Calculated properties

PBEsol gives O2 Os1 in P4<sub>2</sub>/mnm (at 7.5 GPa) a lattice parameter a of 4.427 Å, a c-axis length of 3.182 Å, a density of 11.84 g/cm³, a mean distance to the closest neighbouring atom of 1.936 Å, a shortest bond length from Os to its first coordination sphere of 1.936 Å and a first-shell Os bond distance (max.) of 1.989 Å. In experiments on O2 Os1 (tetragonal, P42/mnm) at ambient pressure, a = 4.51, c = 3.19 Å and the density is 11.37 g/cm³ (294 K).
PBEsol predicts that Ga on the Sn site (Ga<sub>Sn</sub>) in O6 Si2 Sn1 in C2 (1 out of 4) has a lattice parameter a of 9.159 Å, a b of 4.883 Å, a c-axis length of 5.656 Å, an average of the 4 shortest interatomic distances from the doping site of 1.827 Å and a ΔV<sub>atom</sub>/V<sub>atom</sub> of -0.736 %.
r2SCAN+D3(BJ) predicts that Mo1 Nb1 S5 Te3 W2 in Pm (-3% biaxial strain parallel to (001)) has a lattice parameter a of 5.589 Å, a b of 3.179 Å, a c-axis length of 13.55 Å, a density of 7.584 g/cm³, a mean distance to the closest neighbouring atom of 2.484 Å and a shortest bond length from Nb to its first coordination sphere of 2.398 Å.
PBEsol predicts that Al on the Si site (Al<sub>Si</sub>) in Hg1 Se4 Si1 Zn1 in I-4 (1 out of 5) has a lattice parameter a of 5.412 Å, a c-axis length of 11.65 Å, an average of the 4 shortest interatomic distances from the doping site of 2.407 Å and a ΔV<sub>atom</sub>/V<sub>atom</sub> of 0.435 %.
PBEsol predicts that CaF2-type CoSi<sub>2</sub> has a lattice parameter a of 5.312 Å, a density of 5.101 g/cm³ and a mean distance to the closest neighbouring atom of 2.300 Å. When it is measured, a = 5.376 Å (fluorite type) and the density is 4.95 g/cm³ (cubic).
PBEsol gives body-centered cubic Ba a lattice parameter a of 4.882 Å, a density of 3.920 g/cm³, a mean distance to the closest neighbouring atom of 4.228 Å, a shortest bond length from Ba to its first coordination sphere of 4.228 Å and a first-shell Ba bond distance (max.) of 4.228 Å. In experiments on it, a = 5.02 Å (bcc, 298 K) and the density is 3.594 g/cm³ (bcc).
PBEsol gives Ge1 Mg2 O4 in Fd-3m a lattice parameter a of 8.260 Å, a density of 4.366 g/cm³, a mean distance to the closest neighbouring atom of 1.868 Å, a shortest bond length from Mg to its first coordination sphere of 2.064 Å and a first-shell Mg bond distance (max.) of 2.064 Å. Experiment gives it a = 8.255 Å (spinel, high-pressure form) and a density of 4.389 g/cm³ (spinel, single crystal, 298 K).
r²SCAN predicts that Li3 Sb1 in Fm-3m (uniaxial [111] strain of -2.25%) has a lattice parameter a of 6.484 Å, a density of 3.475 g/cm³, a mean distance to the closest neighbouring atom of 2.765 Å, a shortest bond length from Sb to its first coordination sphere of 2.764 Å, a first-shell Sb bond distance (max.) of 2.822 Å and an average lateral strain of 0.033 %. In experiments on unstrained Li3 Sb1 (Fm-3m), a = 6.572 Å (powder). In experiments on unstrained Li3 Sb1 (β, Fm-3m), the density is 3.29 g/cm³.
r²SCAN gives Ge1 Si2 Sn1 in P-4m2 (-1% biaxial strain parallel to (001)) a lattice parameter a of 4.041 Å, a c-axis length of 5.844 Å, a density of 4.307 g/cm³, a mean distance to the closest neighbouring atom of 2.463 Å, a shortest bond length from Si to its first coordination sphere of 2.431 Å and a first-shell Si bond distance (max.) of 2.559 Å.
PBE gives Ta on the W site (Ta<sub>W</sub>) (site 1 of 2) in Mo1 O12 W3 in Pmm2 (1 out of 6) a lattice parameter a of 5.376 Å, a b of 10.74 Å, a c-axis length of 4.020 Å, an average of the 5 shortest interatomic distances from the doping site of 1.946 Å and a ΔV<sub>atom</sub>/V<sub>atom</sub> of 0.858 %.
PBE predicts that Zr3CN2 in Immm has a lattice parameter a of 3.279 Å, a b of 4.626 Å, a c-axis length of 9.850 Å, a density of 6.972 g/cm³, a mean distance to the closest neighbouring atom of 2.308 Å and a minimum atomic pair distance r<sub>min</sub> of 2.304 Å.
PBEsol gives RuNi3Ge4 in Pm (+3.6% uniaxial strain along [001]) a lattice parameter a of 5.486 Å, a b of 3.154 Å, a c-axis length of 6.322 Å, a density of 8.615 g/cm³, a mean distance to the closest neighbouring atom of 2.370 Å and a shortest bond length from Ni to its first coordination sphere of 2.340 Å.
PBEsol predicts that rock-salt BaTe in Fm-3m has a lattice parameter a of 6.959 Å, a density of 5.221 g/cm³, a mean distance to the closest neighbouring atom of 3.480 Å and a mean separation ⟨d⟩ between tellurium and its 6 closest neighbors of 3.480 Å. Experiment gives BaTe (Fm-3m) a = 6.99 Å (rock-salt, 298 K) and a density of 5.13 g/cm³ (298 K).
PBEsol predicts that tetragonal PtS (uniaxial [001] strain of +0.5%) has a lattice parameter a of 3.462 Å, a c-axis length of 6.097 Å, a density of 10.33 g/cm³, a mean distance to the closest neighbouring atom of 2.306 Å, a shortest bond length from S to its first coordination sphere of 2.306 Å and a first-shell S bond distance (max.) of 2.306 Å. When unstrained PtS (cooperite, P42/mmc) is measured, the density is 10.254 g/cm³ (298 K, X-ray diffraction). When unstrained PtS (cooperite, tetragonal, P42/mmc) is measured, a = 3.47, c = 6.11 Å.